1. Ca2RhSb2 (C2/m): r2SCAN+rVV10 formation enthalpy -0.95 eV/atom
2. indium niobate (Pnc2): RPA@r2SCAN formation enthalpy -2.42 eV/atom
3. KMgIrCl6 (P-31c): r2SCAN+rVV10 formation enthalpy -1.59 eV/atom
4. SrCaAgMg (P-1): r2SCAN formation enthalpy -0.16 eV/atom
5. HgGaPaBr6 (P-31c): r2SCAN+rVV10 formation enthalpy -1.10 eV/atom
6. K3Y3PuSe8 (R-3m): r2SCAN+rVV10 formation enthalpy -1.94 eV/atom
7. Ca2AuGa3 (Cm): r2SCAN formation enthalpy -0.68 eV/atom
8. niobium germanium carbide MAX phase: r2SCAN+SOC formation enthalpy -0.63 eV/atom
9. K3TaTe4 (Pnma): r2SCAN+rVV10 formation enthalpy -0.94 eV/atom
10. TlSe (I4/mmm): r2SCAN formation enthalpy -0.34 eV/atom; vs measured: TlSe (I4/mcm): formation enthalpy = -14.57 kcal/mol (298 K)
11. bismuth arsenate (I4_1/a): rev-vdW-DF2 formation enthalpy -1.46 eV/atom; vs measured: BiAsO4 (phase not stated): formation enthalpy = -795.21 kJ/mol (298.15 K)
12. Mg2Pb2ZnSe5 (Imm2): r2SCAN-L formation enthalpy -0.83 eV/atom
13. BaSr5Ga6 (Cm): LDA (remark: doubtful: it includes the strain energy of another functional's geometry) formation enthalpy -0.39 eV/atom
14. K4CdAs2 (R-3m): PET-OMAD-S+D3(BJ) (machine-learned potential) formation enthalpy -0.38 eV/atom
15. MgGa2HfO6 (R3): BLYP formation enthalpy -2.58 eV/atom
16. Li2SmErSe4 (P2/m): r2SCAN formation enthalpy -1.95 eV/atom
17. TlAuPaTe3 (P21/m): r2SCAN+rVV10 formation enthalpy -0.63 eV/atom
18. magnesium silicide (Fm-3m): MACE-MPA-0 (a learned potential that was trained on PBE), at its own relaxed structure and not DFT's formation enthalpy -0.11 eV/atom; vs measured: formation enthalpy = -67 kJ/mol
19. Cs3Br2Cl (Cmcm): SevenNet-l3i5 (machine-learned potential) formation enthalpy -1.91 eV/atom
20. Pd4PtCu4 (I4/mmm): r2SCAN formation enthalpy -0.09 eV/atom
21. L12-ordered CoPt3: r2SCAN, corrected for spin-orbit coupling formation enthalpy -0.12 eV/atom
22. Cu2MnSiSSe3 (Cm): PBEsol formation enthalpy -0.35 eV/atom
23. Co2MnGe0.75Sn0.25 (Fm-3m), random alloy: r2SCAN formation enthalpy -0.23 eV/atom
24. lanthanum chromite (Imma): r2SCAN+U formation enthalpy -3.20 eV/atom; vs measured: LaCrO3 (Pnma): formation enthalpy = -1536 kJ/mol (298.15 K, from solid-state cell emf measured at 875-1175 K)